* HgCd2SSe2 (P3m1): Stillinger-Weber (force field) stiffness matrix element C44 26.22 GPa, Hill-averaged Poisson ratio 0.277, isotropic aggregate V$_P$ 3.853 km/s, isotropic aggregate V$_S$ 2.141 km/s, Debye temperature from elastic constants 237.1 K
* brannerite-type V$_2$ZnO$_6$, O self-interstitial: r2SCAN with HSE06 band edges (remark: further charges may be stable) zero-phonon transition energy for electron capture by the q = +2 defect 2.40 eV, lattice relaxation energy for electron capture by the +2 charge state 0.90 eV, PL peak position for radiative electron capture by the +2 charge state 1.50 eV, free-to-bound emission linewidth at 300 K (electron capture in charge state +2) 0.60 eV
* BaAl2Se4 (Cccm): r2SCAN+rVV10 shifted to the HSE06 gap photon energy at which the direct absorption coefficient reaches 1 μm⁻¹ 4.38 eV, calculated absorption onset energy minus bandgap 0.35 eV, photon energy at which the direct absorption coefficient reaches 10 μm⁻¹ 4.92 eV, α at 589 nm (direct transitions only) 0.00 per μm, ideal solar conversion efficiency of a 0.5 micron thick PV cell without phonon-assisted absorption 0.0 %
* tetragonal Ru$_3$V$_2$Zr (No. 123): DFT-PBEsol bulk resistivity at room temperature 43.5 μΩ cm
* amorphous Nb$_{0.71}$Te$_{0.29}$O$_{2.35}$: r2SCAN+rVV10 (remark: a learned potential made the glass) mass density (ρ) 4.622 g/cm^3, elastic modulus 62.489 GPa, average cation coordination 5.102, average bond length d$_{avg}$ 1.953 angstrom, formation energy relative to the pure elements -2.392 eV atom⁻¹
* triclinic C$_{28}$H$_{18}$N$_6$O$_{10}$Zn$_2$ (No. 2): r2SCAN+rVV10 compression modulus 26 GPa
* CaZn(SO4)2 (P-3): DFT-r2SCAN hull distance 55 meV/atom, crystal binding energy relative to isolated atoms 4.61 eV atom⁻¹, calculated density 3.41 g/cm^3
* trigonal Mo$_2$AgAlO$_8$ (No. 164): DD-r2SCANH calculated band-gap energy 6.36 eV
* hexagonal MnMgB$_4$ (No. 191): DFT-r2SCAN cell volume per atom 8.8 A^3/atom
* orthorhombic MgNa$_2$Te$_2$ (No. 72): r2SCAN+rVV10 mean Bader charge on sodium atoms 0.85 e, mean Bader charge on magnesium atoms 1.59 e, mean Bader charge on tellurium atoms -1.65 e
* orthorhombic Pt$_2$MgGe (No. 63): DFT-r2SCAN Pt 5d partial density of states at the Fermi level per eV per Pt atom 0.16, Ge 4s partial density of states at the Fermi level per eV per Ge atom 0.057, Ge 4p partial density of states at the Fermi level per eV per Ge atom 0.27
* VPt$_2$ on Ge(110): r2SCAN with HSE06 band edges (remark: this method failed its lab check) n-type barrier height 0.67 eV, p-type barrier height -0.01 eV
* cubic Sn$_2$Co (No. 225): DFT-r2SCAN Re(ε) at 633 nm 14, optical dielectric constant (imaginary part, 633 nm) 24
* orthorhombic PdCa$_4$Ge$_3$ (No. 25): DFT-r2SCAN (remark: metallic, and in good metals electrons carry most of the heat) ratio of bulk modulus to shear modulus 1.68, speed of sound (longitudinal) 4.66 km/s, S-wave velocity V$_S$ 2.69 km/s, Debye sound velocity v$_D$ 2.98 km/s, T$_D$ 304 K, minimum lattice thermal conductivity 0.66 W/mK
* orthorhombic YTe$_3$ (No. 63): r2SCAN+rVV10 energy of exfoliation 23.0 meV Å⁻², energy cost per atom of exfoliating a layer 54 meV/atom, density of states D(E$_F$) of the free-standing layer 0.19 per eV per atom, work function W of the 2D sheet 4.96 eV, vertical distance between the top and bottom atoms of a layer 9.13 angstrom
* monoclinic GaNaAs (No. 12), under +2.25% shear between [001] and [010]: DFT-PBEsol (remark: doubtful: the gap is so narrow that the bands may be crossed or inverted) calculated band-gap energy 0.09 eV
* monoclinic SnIn$_5$ (No. 12): DFT-r2SCAN (remark: metallic, and in good metals electrons carry most of the heat) PBEsol Wiedemann-Franz electronic thermal conductivity κ$_{el}$ at 300 K 51 W/mK, ratio of bulk modulus to shear modulus 3.66, speed of sound (longitudinal) 2.85 km/s, S-wave velocity V$_S$ 1.27 km/s, Debye sound velocity v$_D$ 1.44 km/s, T$_D$ 143 K, minimum lattice thermal conductivity 0.33 W/mK
* CaMg3Sb2N6 (P1): DFT-PBEsol m$_e$* 0.22 m_e
* hexagonal CrTiAs (No. 189): DFT-r2SCAN V$_{zz}$ at the Ti nucleus -2.94 ×10²¹ V/m², quadrupole asymmetry parameter for titanium 0.31, magnitude of e²qQ/h at the Ti site 17.5 MHz, highest ν$_{NQR}$(Ti) 3.72 MHz, V$_{zz}$ at the Cr nucleus -1.76 ×10²¹ V/m², quadrupole asymmetry parameter for chromium 0.15
* tetragonal Ni$_2$CuW (No. 119), in the WPtNi$_2$ lattice: DFT-PBEsol lowest q = 0 optical phonon frequency ν$_{opt}$ (minus sign if imaginary) 144.5 cm^-1
* RbSn4S8 (C2/m): r2SCAN+rVV10 T$_{vis}$ of a 10 nm film 92 %, width of the hyperbolic frequency range 0.77 eV, mean imaginary part of the interband dielectric function from 800 to 2500 nm 0.01
* monoclinic C$_7$H$_4$Cl$_2$N$_4$ (No. 14): r2SCAN+rVV10 cell volume per atom 11.9 A^3/atom
* tetragonal Rh$_9$CrMg$_2$ (No. 123): DFT-r2SCAN net magnetization 0.00 μB/atom
* monoclinic Ni$_7$Pt$_2$Mn$_2$ (No. 12): DFT-PBEsol formation energy from the elements -0.04 eV atom⁻¹
* tetragonal AlNbCu$_2$ (No. 123): DFT-r2SCAN cell volume per atom 13.8 A^3/atom
* tetragonal Ga$_4$CuRh$_5$ (No. 123): DFT-r2SCAN nearest-neighbour bond length d(Rh–Ga) 2.51 angstrom, nearest-neighbour bond length d(Rh–Cu) 2.60 angstrom
* rhombohedral CaGe$_2$P$_2$ (No. 166): r2SCAN+rVV10 cell volume per atom 20.4 A^3/atom
* tetragonal SnCa$_2$Sb$_4$ (No. 115): r2SCAN+rVV10 Re(ε) at 633 nm 1.7, optical dielectric constant (imaginary part, 633 nm) 10
* rhombohedral FeH$_6$P$_3$O$_6$ (No. 148): r2SCAN+rVV10 cell volume per atom 10.1 A^3/atom; vs experimental value: volume 11.06 Å³/atom (293 K, diffraction)
* LiAuS (Cmcm): DFT-HSE06 cell volume per atom 22.7 A^3/atom; vs experimental value: LiAuS (Fddd): volume 18.69 Å³/atom (153 K, diffraction)
* amorphous Si$_{0.37}$B$_{0.33}$Al$_{0.3}$O$_{1.69}$: r2SCAN+rVV10 (remark: a learned potential made the glass; this method failed its lab check; its conductivities tend to be low) Allen–Feldman κ at 100 K 0.393 W/mK, Allen–Feldman κ at 150 K 0.548 W/mK, Allen–Feldman κ at 200 K 0.661 W/mK, Allen–Feldman κ at 250 K 0.744 W/mK, Allen–Feldman κ at 400 K 0.895 W/mK, Allen–Feldman κ at 500 K 0.950 W/mK
* cubic PdFe$_4$Ti (No. 216): DFT-r2SCAN imaginary dielectric function ε$_2$ (interband only) at 3 eV 17, imaginary dielectric function ε$_2$ (interband only) at 5 eV 7.1